Within PBEsol, rhombohedral Zr3C2 (space group R-3m, rhombohedral) is found to have a density of electronic states g(E) within roughly 0.2 eV on either side of the Fermi level of 0.401 states/eV per atom, a ħω_p (directional average) of 3.006 eV, an intraband plasma energy for polarisation parallel to the basal plane of 3.382 eV, a Drude plasma energy ħω_p along the c axis of 2.058 eV, a ρ0λ averaged over transport directions of 21.97 10⁻¹⁶ Ω m² and a basal-plane ρλ of 17.59 10⁻¹⁶ Ω m².
monoclinic K3LiPa2S6 (space group C2/m, monoclinic) was studied in r²SCAN+rVV10, where its energy above the ground-state hull equals 8 meV/atom, its cohesive energy equals 4.83 eV/atom, its ρ_calc equals 4.13 g/cm^3 and its heat of formation with spin-orbit effects included equals -1.778 eV/atom.
Within r²SCAN+rVV10, rhombohedral GeSb6Te10 (space group R-3m, rhombohedral) is found to have a DOS at EF with SOC of 0.005 per eV per atom.
Within r²SCAN+U+rVV10 shifted to the HSE06 gap, Fr2Fe2Cl7 (space group Cm) is found to have a computed absorption onset relative to the band gap of 0.03 eV, a direct absorption onset at α = 10 μm⁻¹ of 2.19 eV, a direct absorption coefficient at 589 nm of 0.00 per μm and an ideal solar cell efficiency for a 0.5 μm thick absorber with direct absorption only of 5.5 %.
Within HSE06, orthorhombic CsTlCu2Cl4 (space group I222, orthorhombic) is found to have a cell length a of 7.568 Å, a cell length b of 7.998 Å, a unit-cell parameter c of 8.740 Å, a ρ_calc of 3.805 g/cm^3, an average nearest-neighbor distance of 2.443 Å and a closest atom–atom distance of 2.121 Å.
Within r²SCAN with HSE06 band edges, Te vacancy in Pr2O2Te (space group I4/mmm) (remark: further charges may be stable; 4f levels left out) is found to have a transition level ε(2+/+) measured from the VBM of 1.65 eV, a transition level ε(2+/+) measured down from the CBM of 0.71 eV, a transition level ε(+/0) measured from the VBM of 2.11 eV and a transition level ε(+/0) measured down from the CBM of 0.26 eV.
Within GFN1-xTB (tight binding), tetragonal Ge (space group P4_32_12, tetragonal) ((100)-plane biaxial strain: +1.5%) is found to have a V/N of 23 Å^3/atom. As measured, unstrained Ge (P43212) has a volume of 20.45 Å³/atom (diffraction).
Within r2SCAN, the neutral Ag_Ga defect (site 1 of 2) in tetragonal Ag12Ga3Sn (space group P4/mmm, tetragonal) (32-atom simulation cell) (remark: doubtful) is found to have a density of electronic states g(E) within roughly 0.4 eV on either side of the Fermi level of 0.321 states/eV per atom.
Within r²SCAN+U, Li3MnAl2O6 (space group P-1) is found to have an effective density of states for holes at T = 300 K of 4.2e+20 cm⁻³, an energy separation to the next valence band of the same spin of 0.01 eV and an energy spacing ΔE between the α- and β-spin valence-band tops of 0.61 eV.
Within r²SCAN + spin-orbit coupling, monoclinic AgMnV2O7 (space group C2, monoclinic) is found to have an Ag orbital magnetic moment (spin quantization axis along [1 0 −1]) of 0.005 Bohr magnetons, a Mn orbital magnetic moment (spin quantization axis along [1 0 −1]) of -0.027 Bohr magnetons and a V orbital magnetic moment (spin quantization axis along [1 0 −1]) of -0.003 Bohr magnetons.
tetragonal CrMn3Co4 (space group I4/mmm, tetragonal) was studied in r2SCAN, where its orbital-resolved DOS at EF for Cr 3d (eV⁻¹ per Cr atom) equals 1.00, its orbital-resolved DOS at EF for Mn 3d (eV⁻¹ per Mn atom) equals 0.21 and its orbital-resolved DOS at EF for Co 3d (eV⁻¹ per Co atom) equals 0.38.
tetragonal TiTa5Ir2 (space group P-4m2, tetragonal) was studied in r2SCAN, where its ε″ (interband, 0.5 eV) equals 72, its ε″ (interband, 0.75 eV) equals 56, its ε″ (interband, 1 eV) equals 51, its ε″ (interband, 1.25 eV) equals 37, its ε″ (interband, 1.5 eV) equals 39 and its ε″ (interband, 2 eV) equals 39.
tetragonal Sc5Rh4In (space group P4/mmm, tetragonal) was studied in r2SCAN, where its average volume of scandium atoms by Bader partitioning equals 10.7 Å³, its average volume of rhodium atoms by Bader partitioning equals 23.7 Å³ and its average volume of indium atoms by Bader partitioning equals 29.0 Å³.
triclinic C10H15Cl2CrO (space group P-1, triclinic) was studied in r²SCAN+rVV10 shifted to the HSE06 gap, where its n(0) equals 1.80, its high-frequency dielectric constant equals 3.22, its n at 589 nm equals 1.85, its long-wavelength refractive-index anisotropy equals 0.066, its birefringence value (Δn) at λ = 589 nm equals 0.093 and its direct absorption onset at α = 1 μm⁻¹ equals 2.69 eV.
Fd-3m MgCu2(111) on top of Fm-3m lead sulfide (111) was studied in r²SCAN+rVV10, where its minimum interfacial distance equals 2.22 Å.
Ca3PBrI2 (space group Pm) was studied in r²SCAN+SOC, where its V/N equals 39 Å^3/atom.
Within r²SCAN+D4, orthorhombic Cs2CuCl4 (space group Pnma, orthorhombic) is found to have an elastic tensor component C33 of 26.5 GPa, an elastic tensor component C44 of 2.2 GPa and an elastic tensor component C66 of 4.4 GPa.
rhombohedral SrNi2(AsO4)2 (space group R-3, rhombohedral) was studied in r²SCAN+U, where its energy above the ground-state hull equals 5 meV/atom and its ρ_calc equals 5.11 g/cm^3.
Within MACE-MPA-0 (machine-learned potential), orthorhombic InS (space group Pnnm, orthorhombic) (shear strain of +3% between the [010] and [001] directions) is found to have an E_strain of 1.162 meV/atom and a shear stress component of 0.495 GPa.
Within r2SCAN, hexagonal TiMo3N4 (space group P-6m2, hexagonal) is found to have a bulk modulus of 355 GPa.
Within r2SCAN, the (110) surface of Ga2IrO6 (space group P42/mnm) is found to have a work function of 6.9 eV.
Within r²SCAN+rVV10, orthorhombic Ba3VS5 (space group Pnma, orthorhombic) is found to have an average volume of barium atoms by Bader partitioning of 26.6 Å³, an average volume of vanadium atoms by Bader partitioning of 9.8 Å³ and an average volume of sulfur atoms by Bader partitioning of 31.4 Å³.
The Ga_Hf–Sr_Hf complex in ordered Hf0.5Zr0.5O2 (space group Pc, monoclinic) (ordered arrangement of the alloy atoms) was studied in HSE06 (remark: the host may rearrange around Ga_Hf–Sr_Hf(-1)), where its association energy for (Ga_Hf–Sr_Hf)^{-} formed from Ga_Hf^{-} + Sr_Hf^{0} (> 0 is attractive) equals 1.31 eV.
Within r2SCAN, tetragonal LaIn3 (space group I4/mmm, tetragonal) is found to have a real permittivity ε′ at 633 nm of -17 and an Im(ε) at 633 nm of 25.
orthorhombic LaNiAl (space group Pnma, orthorhombic) was studied in r2SCAN, where its real permittivity ε′ at 633 nm equals -0.75 and its Im(ε) at 633 nm equals 21.
Within HSE06, AlIrTeO6 (space group P-421m) is found to have a computed Eg^dir of 1.42 eV and a ρ_calc of 7.93 g/cm^3.
P-3m1 titanium disulfide (0001) on top of F-43m boron arsenide (111)B was studied in r²SCAN+rVV10, where its ideal work of separation equals 0.74 J/m^2, its minimum interfacial distance equals 1.97 Å and its dipole potential step across the interface equals 1.03 eV.
Within r2SCAN, Ba2Ag6In (space group P-3m1) is found to have a bulk modulus of 50 GPa.
Ni3Pt (space group Imm2) was studied in r2SCAN, where its orbital-resolved DOS at EF for Ni 3d (eV⁻¹ per Ni atom) equals 1.04 and its orbital-resolved DOS at EF for Pt 5d (eV⁻¹ per Pt atom) equals 0.50.
Within r²SCAN+rVV10, CsSnBi (space group P63mc) is found to have a ΔEf of -0.4 eV/atom.
Mn6FeSnN2 (space group P4/mmm) was studied in r2SCAN, where its (ρλ)_max (worst transport axis) equals 23.3 ×10⁻¹⁶ Ω m² and its spin polarization P of the electric current equals 34 %.
P4/nmm lanthanum fluorosulfide (001) on top of P4mm barium titanate (100) was studied in r²SCAN+rVV10 with HSE06 band edges, where its VBO (LaSF − BaTiO3) equals 0.25 eV and its CBO (LaSF − BaTiO3) equals -0.68 eV.